Computed values

Compound	Symmetry	System	Functional	Remark	Result	measured
P63mc AlN(0001)B on P63/mmc MoTe2(0001), fit 2	-	-	r²SCAN+rVV10	-	W_sep 0.844 J/m^2; shortest nearest-neighbor distance across the interface 2.67 Å; interface dipole Δ 0.0744 eV	-
LaMgAl	Imma	-	DFT-r2SCAN	-	R at λ = 450 nm 62 %; R at λ = 550 nm 67 %; R at λ = 633 nm 68 %; R at λ = 650 nm 66 %	-
ZnCdTl2F6	P4/mmm, #123	-	DFT-HSE06	-	calculated lowest direct band-gap energy E_dir 5.195 eV; hole effective mass mh* harmonically averaged over directions 1.704 m_0	-
barium dioxide	Cmcm, #63	-	DFT-PBEsol	-	volume per atom 20 Å³/atom	BaO2 (I4/mmm): volume 16.33 Å³/atom (diffraction)
UGd2N4	Pbam, #55	-	r²SCAN shifted to the HSE06 gap	-	na(589 nm) 2.98; b-axis refractive index at 589 nm 3.01; refractive index nc at 589 nm 2.95	-
OsBaCl6	R-3m, #166	-	r²SCAN+rVV10	-	volume per atom 25 Å³/atom	-
Zn5CdS6	R3m, #160	-	DFT-r2SCAN	-	a-axis length 3.856 Å; c-axis lattice parameter 57.20 Å; density ρ 4.272 g/cc; average nearest-neighbor distance ⟨dNN⟩ 2.345 Å	-
Zn9Pd4La11	Cmmm, #65	-	DFT-r2SCAN	-	Vzz(Pd) 12.0 ×10²¹ V/m²; Pd quadrupolar asymmetry parameter ηQ 0.21; size of the Pd NMR quadrupolar coupling CQ 191 MHz; Pd NQR frequency ν_NQR (highest line) 56.7 MHz	-
Pd5Sc4Ca(101) slab	P4/mmm, #123	outermost layer Sc, subsurface Pd	DFT-r2SCAN	-	outward relaxation of surface Sc atoms relative to the slab center -0.22 Å	-
RhSbSe4	C2/m, #12	2D form, 4 monolayers	rVV10	-	energy of cleavage 0.5 J/m^2	-
orthorhombic disilver sulfate	Fddd, #70	-	DFT-r2SCAN	-	E_f -1.0 eV atom⁻¹	formation enthalpy -170.5 kcal/mol (298 K)
IrAsP	P21	-	DFT-r2SCAN	-	m*_DOS (electrons) 1.0 m_0; effective density of states at the conduction band edge at 300 K 2.6e+19 per cm³; energy distance from the lowest conduction band to the next 0.92 eV; valence-band hole effective mass 0.37 m_0; valence band DOS mass 1.2 m_0; effective density of states for holes at T = 300 K 3.3e+19 per cm³	-
Au8Cu	I4/mmm, #139	-	DFT-r2SCAN	-	11 component of the elastic stiffness tensor in Voigt notation 188 GPa; 12 component of the elastic stiffness tensor in Voigt notation 130 GPa; 13 component of the elastic stiffness tensor in Voigt notation 147 GPa; 33 component of the elastic stiffness tensor in Voigt notation 170 GPa; 44 component of the elastic stiffness tensor in Voigt notation 28.7 GPa; 66 component of the elastic stiffness tensor in Voigt notation 13.0 GPa	-
WAl2	P6422	W 4f7/2 core level	DFT-HSE06	-	BE relative to EF 30.10 eV	-
film of As2Te3(100) (C2/m) on HfSe3(001) (P21/m)	-	-	r²SCAN+rVV10	-	W_sep 0.22 J/m^2; shortest nearest-neighbor distance across the interface 3.62 Å; interface dipole Δ 0.01 eV	-
Zn2IrSr	Cmcm, #63	-	DFT-r2SCAN	-	N(EF) 0.55 per eV per atom	-
MnCu2SiS4	Pmn21, #31	-	DFT-r2SCAN	-	rate of change of the band gap with pressure -6.4 meV/GPa; calculated V(dE_g/dV) 0.52 eV; calculated V(∂Eg^dir/∂V) 0.55 eV; logarithmic volume derivative of the magnetic moment 0.08; bulk modulus −V(∂P/∂V) 81.1 GPa	-
CaPdZn	C2/m	-	DFT-r2SCAN	-	Ca 3d PDOS at EF (states/eV/Ca atom) 0.35; Pd 4d PDOS at EF (states/eV/Pd atom) 0.14; Zn 3d PDOS at EF (states/eV/Zn atom) 0.006	-
manganese diboride	P6/mmm, #191	Ga incorporated on the B sublattice (Ga_B), 1 in every 16 substituted	optB86b-vdW	-	mean density of states in a window of roughly ±0.4 eV centred on EF 0.303 states/eV per atom; net μ_spin per cell 0.001 μ_B; maximum local spin moment 2.161 μ_B	-
ReTmBa2O6	Fm-3m, #225	-	DFT-r2SCAN	-	E_f -3.0 eV atom⁻¹	-
Al2CuYb	R-3m, #166	-	DFT-r2SCAN	without LO-TO splitting	maximum zone-center phonon frequency (no LO-TO splitting) 422 cm-1	-
Hg2Sb3I	C2/c, #15	-	r²SCAN+rVV10	-	shortest Hg–Sb bond length 2.72 Å; shortest Hg–I bond length 3.27 Å	-
Al2CaP2	P63/mmc, #194	-	G0W0 from r²SCAN, with spin-orbit coupling where it matters, averaged at 300 K, over all directions	-	average hole effective mass (G0W0) 0.295 m_0	-
Zn2MnAs2	R-3m, #166	double counting: fixed, bands: r2scan, kelvin: 600	r²SCAN+DMFT at 600 K with a fixed double counting	-	percentage of magnetic-ion-derived states at the poorer edge of the DMFT gap Eg, reported as 0 if Eg is zero or set by a wide band 0.00 %; site-averaged persistent magnetic moment μ_Mn in DMFT 4.28 μ_B	-